DFT results

* Pb3ZrF10 [Cmcm]: DFT-r2SCAN volume per atom 14.4 Å3/atom [expt.: volume 14.49 Å³/atom (diffraction)]
* W3GaAl3Ge2 [C2]: DFT-r2SCAN W 5d electron count per atom (filled states) 5.3, tungsten 5d band centre (filled states only, Fermi level at zero) -2.49 eV, Ga 4s electron count per atom (filled states) 1.0, gallium 4s band centre (filled states only, Fermi level at zero) -6.95 eV, Ga 4p electron count per atom (filled states) 2.3, gallium 4p band centre (filled states only, Fermi level at zero) -3.76 eV